r²SCAN predicts that SrCa<sub>2</sub>TeO<sub>6</sub> (space group R-3) has a distance between the nearest tellurium and oxygen atoms of 1.93 angstrom, a distance between the nearest calcium and oxygen atoms of 2.32 angstrom and a distance between the nearest strontium and oxygen atoms of 2.46 angstrom. r²SCAN gives BiBO<sub>3</sub> (space group R-3c) an atomic volume of 13 Å3/atom. Experiment gives BiBO3 (P21/c) a volume of 13.07 Å³/atom (diffraction). HSE06+SOC predicts that holes in Al4GeS7 (space group Pmn21) has a (PF/τ)_max (300 K) of 14 ×10¹⁰ W/(m K² s), a (PF/τ)_max (600 K) of 16 ×10¹⁰ W/(m K² s) and a (PF/τ)_max (900 K) of 16 ×10¹⁰ W/(m K² s). r2SCAN+rVV10 predicts that HgN3 (space group P21/c) has a computed energy band gap of 2.5 eV. r2SCAN+rVV10 gives FeIn<sub>2</sub>Te<sub>4</sub> (space group I-4) a K<sub>0</sub> of 30 GPa. r2SCAN+rVV10 predicts that BaFeP (space group P4/nmm) has a distance between the nearest iron and phosphorus atoms of 2.32 angstrom and a distance between the nearest barium and phosphorus atoms of 3.23 angstrom. r²SCAN predicts that YAcBi<sub>2</sub>O<sub>6</sub> (space group R3) has a hole effective mass in the ab plane of 2.0 m_e and a m<sub>h</sub>* along c of 38 m_e. r2SCAN shifted to the HSE06 gap predicts that Cu<sub>3</sub>VTe<sub>3</sub>Se (space group R3m) has an ordinary index n<sub>o</sub> at 589 nm (E ⊥ c) of 4.30 and a refractive index n in the crystallographic c direction at λ = 589 nm of 4.66. r2SCAN+rVV10 predicts that Cs2MnSe2 (space group Ibam) has an atomic volume of 43 Å3/atom. r²SCAN gives AuRh5Se8 (space group F-43m) a DOS(E<sub>F</sub>) (with SOC) of 0.43 per eV per atom. r²SCAN predicts that a (101)-oriented surface of Li<sub>2</sub>CuO<sub>2</sub> (space group Immm) (Li termination above O, from the bulk band edges) has an E<sub>vac</sub> − E<sub>CBM</sub> of 3.4 eV. HSE06 with independent particles predicts that PaV<sub>3</sub>O<sub>6</sub> (space group R3) has a HSE06 high-frequency dielectric constant in the independent-particle approximation of 6.42 and a linear absorption coefficient at a wavelength of 248 nm from HSE06 hybrid-functional bands of 19.16 per μm. r²SCAN gives Ti<sub>4</sub>Ta<sub>4</sub>W<sub>3</sub> (space group C2/m) an electron occupation of the 3d subshell per titanium atom of 2.9, an occupied Ti 3d band center relative to the Fermi level of -1.47 eV, an electron occupation of the 5d subshell per tantalum atom of 4.1, an occupied Ta 5d band center relative to the Fermi level of -1.95 eV, an electron occupation of the 5d subshell per tungsten atom of 5.1 and an occupied W 5d band center relative to the Fermi level of -2.01 eV. r²SCAN predicts that LiIn(SeO<sub>4</sub>)<sub>2</sub> (space group C2/m) has an energy above the convex hull of 5 meV per atom, a cohesive energy per atom of 3.83 eV/atom and a density ρ of 4.37 g/cm3. GGA-PBEsol gives InAl<sub>3</sub>N<sub>3</sub>As (space group R3m) (ε<sub>biax</sub> = +0.75% in the (0001) plane) a lowest Γ-point phonon frequency excluding acoustic modes (imaginary reported as negative) of 70.48 1/cm. r2SCAN+rVV10 gives KHgAlBr<sub>4</sub> (space group Imma) an energy above the convex hull of 112 meV per atom, a cohesive energy per atom of 2.85 eV/atom, a density ρ of 3.87 g/cm3 and a formation energy with SOC of -1.220 eV/atom. r²SCAN predicts that BaAu2Si2 (space group Fddd) has a ⟨V<sub>Bader</sub>⟩(Ba) of 26.6 Å³, a ⟨V<sub>Bader</sub>⟩(Au) of 27.4 Å³ and a ⟨V<sub>Bader</sub>⟩(Si) of 16.8 Å³. r²SCAN gives EuNiIn4 (space group Cmcm) a C<sub>11</sub> of 112 GPa, a C<sub>12</sub> of 31.3 GPa, a C<sub>13</sub> of 51.8 GPa, a C<sub>22</sub> of 107 GPa, a C<sub>23</sub> of 42.3 GPa and a C<sub>33</sub> of 88.1 GPa. r2SCAN+rVV10 predicts that Ga<sub>2</sub>Te<sub>2</sub>Se (space group Cc) (at 300 kelvin) has a cubic-to-harmonic force ratio in percent at classical thermal displacements of 18, a % of heat-carrying phonon scattering from 4ph processes of 17 and a 100 × κ<sub>C</sub>/(κ<sub>P</sub> + κ<sub>C</sub>) of 3. r2SCAN+SOC gives Nb<sub>2</sub>Rh<sub>2</sub>InBi (space group I-42d) a magnitude of the valence-band spin splitting of 0.00 meV, a VB spin-splitting coefficient α of 0.07 eV Å and a conduction-band spin splitting of 0.00 meV. GGA-PBEsol gives Tl<sub>2</sub>HgSiSe<sub>4</sub> (space group I-42m) a computed energy band gap of 0.6 eV. r2SCAN+rVV10 gives W2Se3S (space group P-6m2) a (s<sub>11</sub> + s<sub>12</sub>) at T = 0 K of 3.91 1/TPa, a s<sub>13</sub>(0 K) of -0.86 1/TPa and a s<sub>33</sub>(0 K) of 21.5 1/TPa. r2SCAN with HSE06 band edges predicts that an In<sub>N</sub> center in In<sub>2</sub>(CN<sub>2</sub>)<sub>3</sub> (space group R-3c) (Δμ from equilibrium with the host's decomposition products) has a defect formation energy of the +4 charge state for E<sub>F</sub> at the valence band edge of -3.65 eV, a defect formation energy of the +3 charge state for E<sub>F</sub> at the valence band edge of -2.22 eV, a defect formation energy of the +2 charge state for E<sub>F</sub> at the valence band edge of -1.23 eV, a defect formation energy of the 0 charge state for E<sub>F</sub> at the valence band edge of 3.76 eV and a defect formation energy of the -2 charge state for E<sub>F</sub> at the valence band edge of 10.57 eV. GGA-PBEsol predicts that ZrMoGa<sub>3</sub> (space group Pc) has an atomic volume of 16 Å3/atom. OFR2 gives CsOsF6 (space group R-3m) (+1% uniaxial strain along [1-100], other dimensions held) (remark: doubtful) an electron band mass of 5.90 m_e. r²SCAN gives a (110)-oriented surface of Li<sub>2</sub>MgGa (space group F-43m) a surface energy of 0.8 J m⁻². GGA-PBEsol predicts that CaZnSiGeN<sub>4</sub> (space group I-4) (ε<sub>biax</sub> = -1% in the (001) plane) has an atomic volume of 12 Å3/atom. r2SCAN+rVV10 predicts that Cmcm FeAl6(001) on Pm-3n V3Si(110) has an ideal work of separation (W<sub>sep</sub>) of 4.51 J m⁻², a shortest interatomic distance across the interface of 2.44 angstrom and a ΔΦ (FeAl<sub>6</sub> relative to V<sub>3</sub>Si) of 0.46 eV. r²SCAN gives Ti<sub>2</sub>GaC (space group R-3m) a small-sphere absorption in water over the 400–700 nm range of 12 μm²/μm³ and a small-sphere absorption in water over the 700–1350 nm range of 4.9 μm²/μm³. an optimally tuned hybrid (PBE-based, with a spin-orbit correction) predicts that Zn<sub>2</sub>Ge<sub>3</sub>O<sub>8</sub> (space group P4<sub>3</sub>32) has a computed E<sub>g</sub>^dir − E<sub>g</sub> (optimally tuned hybrid) of 0.05 eV. r²SCAN gives YFeRh4Ga2 (space group P4/mmm) a mean Bader charge on yttrium atoms of 1.61 e, a mean Bader charge on iron atoms of 0.74 e, a mean Bader charge on rhodium atoms of -0.76 e and a mean Bader charge on gallium atoms of 0.35 e. r2SCAN+rVV10 gives Im-3m W(110) on F-43m AgI(110) a shortest interatomic distance across the interface of 2.77 angstrom and an interfacial dipole of 0.70 eV.